Simulation summary

YNbRu2 in P4/mmm / r²SCAN / average volume per atom: 17.6 A^3/atom
monoclinic AlGa₃N₂PAs in #8 / r²SCAN / average volume per atom: 15.8 A^3/atom
cubic CsSnCl3 in Pm-3m / r²SCAN / average volume per atom: 34.4 A^3/atom [experimental value: volume = 33.35 Å³/atom (diffraction)]
monoclinic LiBi₄Nb₃O₁₄ in #15 / r²SCAN / average volume per atom: 13.7 A^3/atom [experimental value: volume = 13.56 Å³/atom (293 K, diffraction)]
trigonal In₂AlNSb₂ in #156, at 2 GPa / r2SCAN+rVV10 / average volume per atom: 24.9 A^3/atom
γ-zirconium monohydride / PBEsol / average volume per atom: 12.7 A^3/atom [experimental value: volume = 13.01 Å³/atom (diffraction)]
triclinic C₁₁H₉F₂NO₂ in #2 / r2SCAN+rVV10 / average volume per atom: 9.3 A^3/atom
tetragonal Ta₃Ag₂ in #139 / PBEsol / average volume per atom: 17.2 A^3/atom
orthorhombic HgBe₃S₃Se in #25 / LDA / average volume per atom: 16.8 A^3/atom
orthorhombic In₂SnSiP₄ in #42 / r²SCAN / average volume per atom: 23.6 A^3/atom
monoclinic VNiGe in #11 / r²SCAN / average volume per atom: 13.1 A^3/atom
orthorhombic CrCoNi₁₄ in #38 / r²SCAN / average volume per atom: 10.7 A^3/atom
monoclinic Cr₃AgSe₈ in #12, spins alternating (010) planes / r²SCAN / average volume per atom: 23.8 A^3/atom
tetragonal Sc₂ZnSn in #123 / r²SCAN / average volume per atom: 20.4 A^3/atom
A-type lanthanum oxide, +1.6% biaxial strain in the (10-10) plane / r²SCAN / average volume per atom: 16.6 A^3/atom [experimental value: unstrained La2O3 (Ia-3): volume = 18.62 Å³/atom (diffraction)]
tetragonal Sm₂ZnSb₄ in #115 / r2SCAN+rVV10 / average volume per atom: 26.7 A^3/atom
tetragonal ZrTi₂Cu in #123 / r2SCAN+rVV10 / average volume per atom: 17.0 A^3/atom
hexagonal Ti₄PN₃ in #194 / r²SCAN / average volume per atom: 10.7 A^3/atom
Y2ScNbO7 in Cmcm / r²SCAN / average volume per atom: 12.6 A^3/atom
orthorhombic ordered Sr₀.₇₅Ca₀.₂₅S in #65 / r2SCAN+rVV10 / average volume per atom: 26.1 A^3/atom
tetragonal TiN₃ in #129 / r²SCAN / average volume per atom: 12.4 A^3/atom
hexagonal CaAg₃ in #194 / r²SCAN / average volume per atom: 20.8 A^3/atom
Nb4SnC2N in P-6m2 / r²SCAN / average volume per atom: 13.6 A^3/atom
orthorhombic Ca₃Rh₂Bi₃ in #63 / r2SCAN+rVV10 / average volume per atom: 25.1 A^3/atom
hexagonal La₂PtAs₂ in #194, -3% biaxial strain in the (0001) plane / r²SCAN / average volume per atom: 24.7 A^3/atom
CdScAsS in R3m / PET-MAD-S 1.6 (machine-learned potential) / average volume per atom: 26.9 A^3/atom
Ti2VSi2Ge in Cmmm / r2SCAN+rVV10 / average volume per atom: 14.2 A^3/atom
NbV2O6 in P1 / r2SCAN+U / average volume per atom: 11.4 A^3/atom
NbMo3SSe7 in P3m1 / rVV10 / average volume per atom: 21.3 A^3/atom
hexagonal ordered Ta₀.₅Nb₀.₅S₂ in #187, 3 + 3 superlattice / HSE06+D3(BJ) / average volume per atom: 17.9 A^3/atom
hexagonal NpBr₃ (neptunium tribromide) in #176 / r²SCAN / average volume per atom: 30.5 A^3/atom [experimental value: volume = 29.73 Å³/atom (diffraction)]
ZrNb2Cd in P42/mmc / PBEsol / average volume per atom: 18.9 A^3/atom